Simulation summary

- SrRuO3 (monostrontium ruthenate) [C2/m]: r²SCAN bulk over shear modulus 1.90, longitudinal sound speed 6.05 km/s, transverse sound speed 3.37 km/s, mean sound speed 3.75 km/s, Debye temperature 477 K, minimum lattice thermal conductivity 1.3 W/(m K); vs lab value: SrRuO3 (Pnma): longitudinal speed of sound 6.312 km/s (polycrystal, 295 K, experimental column of Table IV), transverse speed of sound 3.083 km/s (polycrystal, 295 K, experimental column of Table IV), Debye temperature 413 K (polycrystal, calorimetric, T^3 term of the low-temperature specific heat)
- C2H4O2N2 [P2_1/c]: r2SCAN+rVV10 bulk over shear modulus 1.87, longitudinal sound speed 4.86 km/s, transverse sound speed 2.72 km/s, mean sound speed 3.02 km/s, Debye temperature 440 K, minimum lattice thermal conductivity 1.4 W/(m K)
- Hf4ZnAl [C2/m]: r²SCAN (remark: metallic, and in good metals electrons carry most of the heat) bulk over shear modulus 1.85, longitudinal sound speed 4.24 km/s, transverse sound speed 2.37 km/s, mean sound speed 2.64 km/s, Debye temperature 290 K, minimum lattice thermal conductivity 0.68 W/(m K)
- ThGa2 [I41/amd]: r²SCAN (remark: metallic, and in good metals electrons carry most of the heat) bulk over shear modulus 1.45, longitudinal sound speed 4.60 km/s, transverse sound speed 2.76 km/s, mean sound speed 3.05 km/s, Debye temperature 323 K, minimum lattice thermal conductivity 0.71 W/(m K)